Simulation summary

## ZnAlON [Pmc21, No. 26]
r²SCAN results
average linear thermal expansion coefficient at 300 K: 5.0 ×10⁻⁶ K⁻¹
mean CLTE, 300 K to 1000 K: 6.7 ×10⁻⁶ K⁻¹
coefficient of thermal expansion at 300 K in the full quasiharmonic approximation: 5.1 ×10⁻⁶ K⁻¹
Gruneisen constant at 300 K: 0.96
thermal pressure coefficient at 300 K: 2.5 MPa/K
zero-point volume expansion: 0.77 % of volume

## In4AlN4Sb [R3m, No. 160]
PBEsol results
enthalpy of formation: -0.15 eV/atom

## CaZrP2 [R3m], (11-20) surface, 3.8 Å film
r²SCAN results
surface electron affinity: 3.64 eV

## FeGa3 [P42/mnm]
r²SCAN results
remark: without LO-TO splitting
highest-frequency Γ mode without LO–TO splitting: 346 cm^-1
measured: highest zone-centre phonon 332 cm⁻¹ (at 300 K, by infrared reflectance, on a single crystal)